Computed values

a calculation of effective masses (r2SCAN on HSE06's structure, without spin-orbit coupling) run on rock-salt BaO (Fm-3m) finished: smallest principal effective mass of holes = 1.03 m0, maximum eigenvalue of the hole effective-mass tensor = 1.03 m0, energy separation between the highest and second-highest valence bands at the VBM k-point = 0.24 eV, minimum energy separation to the next conduction band for states near the CBM = 4.16 eV, minimum energy spacing between the highest and second-highest valence bands near the band edge = 0.15 eV
DFT-r2SCAN run on K2BaTa2O7 (I4mm) finished: crystal density = 6.63 g cm⁻³, cohesive energy per atom = 6.26 eV per atom
HSE06@PBE run on lutetium gallium aluminum sulfide (LuGa2AlS6) (R3) finished: calculated VBM–CBM gap = 1.91 eV
r2SCAN+U+rVV10 run on Mn4AsCl5 (P-1) finished: formation enthalpy = -1.21 eV per atom
DFT-PBE run on lanthanum palladium sulfide (LaPd3S4) (Pm-3n) finished: crystal density = 6.22 g cm⁻³, E_hull (compound itself excluded from the hull) = -49 meV per atom, cohesive energy per atom = 4.43 eV per atom, electronic DOS g(E_F) = 0.47 per eV per atom
DFT-r2SCAN run on 2H-copper indium oxide finished: mean atomic volume = 13.7 Å3/atom; vs lab value: CuInO2 (R-3m): volume 13.60 Å³/atom (diffraction)
DFT-r2SCAN run on YIr2BeB2 (Cmmm) finished: magnetic moment per atom = 0.00 μB/atom
an optimally tuned hybrid run on MgO (magnesium monoxide) (Fm-3m) finished: calculated VBM–CBM gap = 8.22 eV; vs lab value: band gap 7.8 eV (magnesia)